Computed values

1. Tl3Co2Br8 (P-1): r2SCAN+U+rVV10 convex hull distance ΔE$_{hull}$ 98 meV per atom, N(E$_{F}$) 0.39 per eV per atom, unenhanced Sommerfeld coefficient γ 11.8 mJ/(mol K²), mass density 5.44 g/cm^3, formation energy with SOC -0.640 eV atom⁻¹
2. MoWSe$_{2}$S$_{2}$ (P3m1): r2SCAN+rVV10 phonon entropy at 50 K 10.8 J/(mol K), phonon entropy at 100 K 40.2 J/(mol K), phonon entropy at 200 K 103.8 J/(mol K), phonon entropy at 298 K 153.0 J/(mol K), phonon entropy at 600 K 250.8 J/(mol K), phonon entropy at 1000 K 325.8 J/(mol K)
3. Al$_{3}$Fe$_{2}$Si (Fd$\bar{3}$m): r2SCAN meta-GGA heat capacity at constant volume (50 K) 11.4 J/(mol K), heat capacity at constant volume (100 K) 55.2 J/(mol K), heat capacity at constant volume (200 K) 110.4 J/(mol K), heat capacity at constant volume (298 K) 129.6 J/(mol K), heat capacity at constant volume (600 K) 144.0 J/(mol K), heat capacity at constant volume (1000 K) 147.6 J/(mol K)
4. Sn$_{2}$Ti$_{6}$S (P$\bar{6}$2m): r2SCAN meta-GGA convex hull distance ΔE$_{hull}$ 3 meV per atom, E$_{coh}$ 4.83 eV atom⁻¹, N(E$_{F}$) 0.76 per eV per atom, unenhanced Sommerfeld coefficient γ 16.02 mJ/(mol K²), mass density 5.98 g/cm^3, formation energy with SOC -0.656 eV atom⁻¹
5. BiCuSnS4 (Imma): r2SCAN meta-GGA phonon entropy at 50 K 34.3 J/(mol K), phonon entropy at 100 K 89.6 J/(mol K), phonon entropy at 200 K 180.6 J/(mol K), phonon entropy at 298 K 243.6 J/(mol K), phonon entropy at 600 K 361.2 J/(mol K), phonon entropy at 1000 K 449.4 J/(mol K)
6. ZrNbCu2Sn4 (P4mm): r2SCAN meta-GGA convex hull distance ΔE$_{hull}$ 46 meV per atom, E$_{coh}$ 4.29 eV atom⁻¹, N(E$_{F}$) 0.24 per eV per atom, unenhanced Sommerfeld coefficient γ 4.48 mJ/(mol K²), mass density 8.43 g/cm^3, formation energy with SOC -0.171 eV atom⁻¹
7. AlSc$_{4}$Y$_{7}$N$_{12}$ (Pm): r2SCAN, harmonic upper-to-lower edge frequency ratio of the lowest phonon band gap (r2SCAN, 1 if no gap) 1, E$_{ZPE}$ (r2SCAN) 61.2 meV per atom, DFT (r2SCAN) vibrational entropy at T = 298 K 461 J/(mol K)
8. In$_{3}$RuSc$_{2}$ (P6$_{3}$/mmc): r2SCAN meta-GGA convex hull distance ΔE$_{hull}$ 131 meV per atom, E$_{coh}$ 3.96 eV atom⁻¹, N(E$_{F}$) 0.55 per eV per atom, unenhanced Sommerfeld coefficient γ 7.80 mJ/(mol K²), mass density 7.17 g/cm^3
9. FeTiAs (P-62m): PBEsol+DMFT electronic specific heat coefficient C$_{el}$/T 39.54 mJ/(mol K²)
10. Ba4Au2AsP (P2/m): r2SCAN+rVV10 phonon entropy at 50 K 93.6 J/(mol K), phonon entropy at 100 K 196.8 J/(mol K), phonon entropy at 200 K 323.2 J/(mol K), phonon entropy at 298 K 400.8 J/(mol K), phonon entropy at 600 K 538.4 J/(mol K), phonon entropy at 1000 K 640.8 J/(mol K)
11. Al$_{4}$Cu$_{15}$Ge (P4/mmm): r2SCAN meta-GGA convex hull distance ΔE$_{hull}$ 18 meV per atom, E$_{coh}$ 3.98 eV atom⁻¹, N(E$_{F}$) 0.26 per eV per atom, unenhanced Sommerfeld coefficient γ 12.4 mJ/(mol K²), mass density 7.76 g/cm^3
12. AuPd$_{15}$Hf$_{4}$ (P4/mmm): r2SCAN meta-GGA convex hull distance ΔE$_{hull}$ 0.0 meV per atom, E$_{coh}$ 5.26 eV atom⁻¹, N(E$_{F}$) 0.20 per eV per atom, unenhanced Sommerfeld coefficient γ 9.4 mJ/(mol K²), mass density 13.21 g/cm^3, formation energy with SOC -0.745 eV atom⁻¹
13. NiPdIn2 (P4/mmm): PET-OMAD-S (machine-learned potential) directionally averaged linear coefficient of thermal expansion (CTE) at 300 K 18.21 ×10⁻⁶ K⁻¹, average Grüneisen parameter at 300 K 2.834, constant-pressure heat capacity (Cp) at 300 K 101.40 J/(mol K), 298.15 K entropy 167.80 J/(mol K)
14. cristobalite-type BAsO$_{4}$ (I$\bar{4}$): r2SCAN meta-GGA volume V at T = 300 K 11.57 Å³ per atom, density at 300 K 3.58 g/cm^3, bulk modulus without zero-point or thermal effects 56 GPa, K(T = 0 K) 54 GPa, K(T = 300 K) 54 GPa, heat capacity at constant pressure (T = 300 K) 87.6 J/(mol K) [measured: volume = 11.26 Å³/atom (diffraction), density = 3.64 g/cm³ (tetragonal, 298 K), bulk modulus = 49 GPa (powder, high-pressure X-ray diffraction)]
15. LaYAs$_{2}$O$_{8}$ (I$\bar{4}$): r2SCAN meta-GGA heat capacity at constant volume (50 K) 31 J/(mol K), heat capacity at constant volume (100 K) 94 J/(mol K), heat capacity at constant volume (200 K) 176 J/(mol K), heat capacity at constant volume (298 K) 221 J/(mol K), heat capacity at constant volume (600 K) 272 J/(mol K), heat capacity at constant volume (1000 K) 289 J/(mol K)
16. AlGaNi$_{4}$Mn$_{2}$ (P4/mmm): r2SCAN meta-GGA convex hull distance ΔE$_{hull}$ 0.0 meV per atom, E$_{coh}$ 4.39 eV atom⁻¹, N(E$_{F}$) 0.38 per eV per atom, unenhanced Sommerfeld coefficient γ 7.12 mJ/(mol K²), mass density 7.64 g/cm^3